Computed values

r2SCAN gives tetragonal Br$_{6}$OsTl$_{2}$ in I4/m, no. 87 a density ρ of 6.46 g/cm3, an energy above the lowest-energy combination of other phases of -55 meV per atom and an E$_{coh}$ of 2.88 eV atom⁻¹.

r2SCAN predicts that orthorhombic CuRh$_{2}$Si in Pnma, no. 62 has a volume per atom of 13 Å³/atom.

r2SCAN+rVV10 predicts that tetragonal Ba$_{4}$Bi$_{2}$O in I4mm, no. 107 has a density ρ of 6.29 g/cm3, an energy above the lowest-energy combination of other phases of -64 meV per atom and an E$_{coh}$ of 4.14 eV atom⁻¹.

PBE predicts that rock-salt magnesium selenide in Fm-3m, no. 225 has a hole effective mass m$_{h}$* harmonically averaged over directions of 0.356 m₀.

r2SCAN+rVV10 gives monoclinic BrCl$_{5}$Cs$_{2}$Sn$_{2}$ in P2$_{1}$/c, no. 14 a density ρ of 3.71 g/cm3, an energy above the lowest-energy combination of other phases of 1 meV per atom and an E$_{coh}$ of 3.31 eV atom⁻¹.

In the lab, InTe (Fm-3m) shows an electron–phonon coupling constant of 0.63 (cubic rocksalt, by McMillan's formula, specific heat with McMillan formula). r2SCAN predicts that cubic InTe (indium monotelluride) in Fm-3m, no. 225 has an electron-phonon interaction constant lambda of 0.800 and an electronic MFP λ$_{e}$ (T = 300 K) of 5.214 nm.

r2SCAN gives NaInS2 in I-42d a magnetic moment of 0.0 μB per atom.

In the lab, unstrained AlN (P63mc) shows a band gap of 5.9 eV. GW (G₀W₀@PBEsol) gives wurtzite AlN in P63mc (+3% uniaxial strain along [1-100]) a calculated E$_{g}$^dir of 5.691 eV.

PBEsol on HSE06 bands + spin-orbit coupling gives rhombohedral AlGaO$_{3}$ in R3m, no. 160 (-1% equibiaxial strain in (0001)) a 300 K electron mobility averaged over x, y and z of 95.70 cm2/V·s, a mean μ$_{e}$ in the strained plane at 300 K of 107.3 cm2/V·s and an electron mobility perpendicular to the strained plane at 300 K of 72.54 cm2/V·s.

HSE06 gives tetragonal Cs$_{2}$CuKO$_{2}$ in P4$_{2}$/mnm, no. 136 a calculated band gap of 2.5 eV.

r2SCAN gives tetragonal MgPd$_{3}$ in I4/mmm, no. 139 a formation energy from the elements of -0.5 eV atom⁻¹.

PBE gives cubic CdO$_{4}$Pd$_{3}$ in Pm-3n, no. 223 a density ρ of 8.36 g/cm3, an energy above the lowest-energy combination of other phases of 8 meV per atom, an E$_{coh}$ of 3.63 eV atom⁻¹ and an electronic density of states at the Fermi level N(E$_{F}$) of 0.17 per eV per atom.

HSE06@PBE gives trigonal Be$_{2}$MgN$_{2}$ in P-3m1, no. 164 a calculated band gap of 5.4 eV.

r2SCAN predicts that orthorhombic NaO$_{6}$OsRb$_{2}$ in Imm2, no. 44 has a calculated minimum direct band gap of 1.42 eV.

r2SCAN gives tetragonal CaEuLi$_{4}$Pb$_{2}$ in P4/mmm, no. 123 a magnetic moment of 0.0 μB per atom.

r2SCAN+rVV10 gives HgCd2F6 in P-3m1 a density ρ of 7.50 g/cm3, an energy above the lowest-energy combination of other phases of 2 meV per atom and an E$_{coh}$ of 3.17 eV atom⁻¹.